Experimental results

| formula | unit-cell volume, experimental |
|---|---|
| CuSO4 (Pnma, 24 atoms per cell, diffraction) | 272.7 Å³, or 11.36 Å³ per atom |
| SrDy2O4 (orthorhombic, Pnam, Pnma, 28 atoms per cell, 0.1 K, Pnam setting, powder neutron diffraction) | 411 Å³, or 14.68 Å³ per atom |
| PH11C2N2O4 (P21/c, Z = 4, diffraction) | 671.9 Å³, or 8.40 Å³ per atom |
| LuFeO3 (hexagonal, P63cm, Z = 6) | 361.9 Å³, or 12.06 Å³ per atom |
| LaC2 (I4/mmm, Z = 2, diffraction) | 101.7 Å³, or 16.95 Å³ per atom |
| S (Fddd, 128 atoms per cell, diffraction) | 3241 Å³, or 25.32 Å³ per atom |
| K2Ga2As3 (P21/c, 56 atoms per cell, diffraction) | 1453 Å³, or 25.95 Å³ per atom |
| Eu2Ti2O7 (Fd-3m, 88 atoms per cell, 293 K, diffraction) | 1063 Å³, or 12.08 Å³ per atom |
| BN (r-BN, R3m, hexagonal axes, 6 atoms per cell) | 54.35 Å³, or 9.06 Å³ per atom |
| UW4C4 (P4/m, 18 atoms per cell) | 217.4 Å³, or 12.08 Å³ per atom |
| Sc2Fe3Ge (MgZn2 type, P63/mmc, Z = 2) | 176.4 Å³, or 14.70 Å³ per atom |
| NaNiO2 (hexagonal, R-3m, hexagonal axes, 12 atoms per cell, high-temperature form, above 220 C) | 119.7 Å³, or 9.97 Å³ per atom |
| ThS (NaCl type, Fm-3m, Z = 4, single crystal, X-ray diffraction) | 183.5 Å³, or 22.94 Å³ per atom |
| Ba2YReO6 (B-site ordered cubic double perovskite, Fm-3m, 40 atoms per cell, powder, diffraction) | 584.9 Å³, or 14.62 Å³ per atom |
| C2H3PO3 (P-1, Z = 6, 120 K, diffraction) | 558.1 Å³, or 10.34 Å³ per atom |
| C7H9N (P43, Z = 4, 150 K, X-ray diffraction) | 621 Å³, or 9.13 Å³ per atom |
| BPH9C2 (P21/c, Z = 4, diffraction) | 505.2 Å³, or 9.72 Å³ per atom |
| Pr21Fe8Bi7C12 (Fm-3m, Z = 4, 293 K, diffraction) | 4261 Å³, or 22.19 Å³ per atom |
| SrHfN2 (R-3m, hexagonal axes, Z = 3, powder X-ray diffraction) | 171.3 Å³, or 14.27 Å³ per atom |
| CuH3C5SNCl (P21/c, Z = 4, 293 K, diffraction) | 600.1 Å³, or 12.50 Å³ per atom |
| TlCu2O2 (Imma, 20 atoms per cell, diffraction) | 299.7 Å³, or 14.99 Å³ per atom |
| UPb3 (L12, Pm-3m, Z = 1, X-ray powder diffraction) | 110 Å³, or 27.50 Å³ per atom |
| GeO2 (P42/mnm, Z = 2, diffraction) | 55.24 Å³, or 9.21 Å³ per atom |
| C6H15P2O10N3 (P21, Z = 2, 293 K, diffraction) | 668.7 Å³, or 9.29 Å³ per atom |